As1 Ga1 S1 Zn1 (R3m) by DFT-r2SCAN (remark: signs depend on the cell's orientation) → piezoelectric modulus d$_{15}$ -1.4 pC/N, piezoelectric modulus d$_{22}$ -0.8 pC/N, piezoelectric modulus d$_{31}$ -0.7 pC/N, piezoelectric modulus d$_{33}$ 0.6 pC/N
SrPd$_2$Ge$_2$ (strontium palladium germanide) (I4/mmm) by DFT-r2SCAN → L* (CIELAB colour) 75, CIE a* 5, b* 17, chroma C* 18
PuAl3 (Pm-3m) by DFT (LDA) (remark: not the ground state) → V/N 18 Å³ per atom
Pb5 S2 Se2 Te1 (C2/m) by DFT (LDA) → computed E$_g$ 0.3 eV
Rb$_2$MgSnSe$_4$ (rubidium magnesium tin selenide) (I-42m) by r2SCAN+rVV10 → computed direct gap E$_g$^dir 2.46 eV, computed fundamental gap including spin–orbit effects 2.33 eV
zinc-blende magnesium monosulfide, magnesium-site lithium (Li$_\text{Mg}$) by r2SCAN, against HSE06's band edges → deepest defect transition level, from the nearer of the VBM and CBM 1.44 eV, acceptor ionization energy ΔE$_A$ from the valence band edge 1.44 eV, defect capture barrier E$_b$ (classical) 1.39 eV, acceptor-related emission peak energy 2.21 eV
lanthanum(III) fluoride (LaF$_3$) (P-3c1), holes by r2SCAN + SOC → thermopower S with 1e+18 carriers/cm³ at 600 K 768 μV K⁻¹, thermopower S with 1e+19 carriers/cm³ at 600 K 570 μV K⁻¹, thermopower S with 1e+20 carriers/cm³ at 600 K 374 μV K⁻¹, thermopower S with 1e+21 carriers/cm³ at 600 K 194 μV K⁻¹
S4 Sn2 Te2 Zr1 (P-3m1), at p = 2 GPa by DFT (LDA) → V/N 23 Å³ per atom
B2 C1 Fe2 Sc1 (I4/mmm) by DFT-r2SCAN → density of states at the Fermi level 0.29 per eV per atom
iodine(III) chloride (ICl$_3$) (P-1) by r2SCAN+rVV10 → ⟨V$_{Bader}$⟩(I) 26.6 Å3, ⟨V$_{Bader}$⟩(Cl) 29.9 Å3
euclase (BeAlSiO$_4$(OH)) by HSEsol → unit cell dimension a 4.602 Å, unit-cell parameter b 14.243 Å, length of lattice vector c 4.751 Å, ∠(a, c) 100.21 deg [measured: c = 4.633 Å (euclase, monoclinic, single crystal, 300 K, P21/a setting, single-crystal XRD, on the paper's own axes)]
rock-salt strontium monosulfide, sulfur vacancy diffusion, charge state +2 by RPA+ on r2SCAN's orbitals (remark: not checked against measurements) → migration barrier for the shortest hop (4.27 Å) 1.89 eV
Ca17 Cu1 Mo5 O36 Re1 (P1), spin polarisation off by DFT-r2SCAN → V/N 14 Å³ per atom
At1 Se4 Ta1 (P-1) by r2SCAN+rVV10 → formation energy -0.5 eV/atom
2H-aluminium nitride, aluminum vacancy paired with aluminum-site zinc (V$_\text{Al}$–Zn$_\text{Al}$) by PBE0 (remark: Zn_Al–v_Al(-4) may not be converged; Zn_Al–v_Al can rearrange into a lower defect) → (3-/4-) thermodynamic transition level above the valence band edge 3.88 eV
CrAu2 (Pnma) by DFT-PBEsol → total magnetic moment per atom 0.0 μB/atom
amorphous Nb$_{0.44}$Ti$_{0.38}$W$_{0.11}$Si$_{0.07}$O$_{2.33}$ by r2SCAN+rVV10 (remark: a learned potential made the glass) → harmonic c$_V$ at 100 K 0.201 kJ/(kg K), harmonic c$_V$ at 150 K 0.308 kJ/(kg K), harmonic c$_V$ at 200 K 0.392 kJ/(kg K), harmonic c$_V$ at 250 K 0.456 kJ/(kg K), harmonic c$_V$ at 300 K 0.504 kJ/(kg K), harmonic c$_V$ at 400 K 0.569 kJ/(kg K)
MgZnS$_2$ (magnesium zinc sulfide) (Pmc2$_1$) by PBEsol+D3(BJ) → CBM effective mass 0.21 m_e
RhPd6Ag (P4/mmm) by r2SCAN + SOC → magnetocrystalline anisotropy constant 0.96 MJ/m³, anisotropy energy E$_{ani}$ 0.73 meV per magnetic atom, anisotropy field B$_a$ 6.9 T, magnetic hardness parameter 3.12, theoretical limit of the magnetic energy product (BH)_max 25 kJ/m³, spin-only saturation magnetization μ₀M_s 0.35 T
Ag$_3$Br (silver bromide) (I4/mmm) by DFT-r2SCAN → minimum plasma energy over polarizations 0.98 eV, principal plasma energy ratio ħω_p,mid/ħω_p,max 1, integrated solar absorptance A$_{sol}$ of an optically flat surface 55 %, daylight transmittance at a film thickness of 10 nm 41 %, plasmonic quality factor −ε$_1$/ε$_2$ at 633 nm 0.00, reflectivity R(λ = 633 nm) 29 %
La-Au compound LaAu$_5$ (F-43m) by SevenNet-0 (machine-learned potential) → longitudinal wave speed c$_L$ in a polycrystal 2.911 km/s, speed of sound (shear waves, polycrystal) 1.014 km/s, Θ$_D$ (elastic) 124.3 K
Co$_2$TiSi (cobalt titanium silicide) (P6$_3$/mmc) by DFT-r2SCAN → maximum on-site magnetic moment 1.03 μB, net magnetization 0.00 T, absolute DOS spin polarization at E$_F$ 0.00 %, energy of the lowest non-ferromagnetic order relative to the ferromagnetic state -14 meV per magnetic atom [measured: Co2TiSi (L2_1, Fm-3m): saturation moment per atom 0.49 μB]
S1 Te3 Ti2 (P-3m1) by r2SCAN+rVV10 → total magnetic moment per atom 0.0 μB/atom
Ga1 Li1 P2 Se6 (P-31c) by r2SCAN+rVV10 → zz component of the Li electric-field-gradient tensor in its principal axis system -0.023 ×10²¹ V/m², (V$_{xx}$ − V$_{yy}$)/V$_{zz}$ at the Li site 0.00, modulus of the lithium nuclear quadrupole coupling e²Qq/h 0.022 MHz, highest Li NQR frequency 0.011 MHz, zz component of the Ga electric-field-gradient tensor in its principal axis system -0.91 ×10²¹ V/m², (V$_{xx}$ − V$_{yy}$)/V$_{zz}$ at the Ga site 0.00